DFT results

Sb2SeTe2 (P-1, no. 2), Se_Te^{0} (site 3 of 3), supercell size: 30 atoms by HSE06+D3(BJ) → calculated widest gap near the Fermi level 0.540 eV, calculated gap between filled and empty levels 0.540 eV [experimental value: undoped Sb2SeTe2 (alloy, R-3m): band gap 0.38 eV (4.2 K, infrared transmission)]
KCdCl3 (Imma), O substituting for Cl (4-fold site), 1 in 18 by r²SCAN+D3(BJ)-ATM → calculated widest gap near the Fermi level 1.708 eV, calculated gap between filled and empty levels 1.708 eV
In6AlSb7 (R3, no. 146), Al_In^{0} (site 2 of 2), supercell size: 42 atoms by hybrid DFT (HSE06) → calculated widest gap near the Fermi level 0.641 eV, calculated gap between filled and empty levels 0.641 eV
Mg2CdZnTe4 (Cm, no. 8), Cd_Zn^{0}, supercell size: 32 atoms by PBEsol+D3(BJ) → calculated widest gap near the Fermi level 1.425 eV, calculated gap between filled and empty levels 1.425 eV
wurtzite cadmium monosulfide, I_S, 1/24 substitution by hybrid DFT (HSE06) → calculated widest gap near the Fermi level 2.081 eV, calculated gap between filled and empty levels 0.000 eV [experimental value: undoped CdS (P63mc): band gap 2.4 eV (295 K)]
β-gallium monoselenide (P6_3/mmc, no. 194) by optB86b-vdW → calculated widest gap near the Fermi level 0.935 eV, calculated gap between filled and empty levels 0.935 eV [experimental value: band gap 2.0 eV]
chalcopyrite copper aluminium ditelluride, Na_Al, 1/8 substitution by vdW-DF3-opt2 → calculated widest gap near the Fermi level 0.993 eV, calculated gap between filled and empty levels 0.000 eV [experimental value: undoped CuAlTe2 (I-42d): band gap 2.18 eV (single crystal, 80 K, absorption edge from transmission and reflection)]
CoSeBr (P-1, no. 2) by r²SCAN+rVV10 → calculated widest gap near the Fermi level 0.958 eV, calculated gap between filled and empty levels 0.958 eV
CsLi2BaBr5 (P4/mmm, no. 123), La_Ba, 1/4 substitution by DFT (PBEsol) → calculated widest gap near the Fermi level 3.861 eV, calculated gap between filled and empty levels 0.000 eV
Zn3Ga2Si3N8 (Cmm2, no. 35), In_Zn (4-fold site), 1/6 substitution by hybrid DFT (HSE06) → calculated widest gap near the Fermi level 1.448 eV, calculated gap between filled and empty levels 0.000 eV
Hg2Zn3S4Se (I-4m2, no. 119), Se_Hg^{0}, supercell size: 30 atoms by B1WC → calculated widest gap near the Fermi level 1.616 eV, calculated gap between filled and empty levels 1.616 eV
Zr2Br3Cl3 (P-62m) by DFT (LDA) → calculated widest gap near the Fermi level 1.453 eV, calculated gap between filled and empty levels 0.000 eV
Ba2MgF6 (P-3m1, no. 164), O_F, 1/18 substitution by hybrid DFT (HSE06) → calculated widest gap near the Fermi level 4.282 eV, calculated gap between filled and empty levels 3.802 eV, net spin moment of the cell 1 μB, largest spin moment on one atom 0.859 μB
Na2CdBr4 (Cmmm), neutral Na-on-Cd antisite, 28-atom cell by DSH (remark: doubtful: the run may have ended in a false, metastable or unconverged electronic or spin state) → calculated widest gap near the Fermi level 5.063 eV
BaSrGeSe4 (P2_1/m, no. 11) by hybrid DFT (HSE06) → calculated widest gap near the Fermi level 2.510 eV, calculated gap between filled and empty levels 2.510 eV
NiO2, F substituting for O in a sheet, 1 in 24 by r²SCAN+rVV10 (remark: doubtful: differences from other cells or methods may come from unequal k-meshes, smearings or other settings) → calculated widest gap near the Fermi level 1.092 eV, calculated gap between filled and empty levels 0.252 eV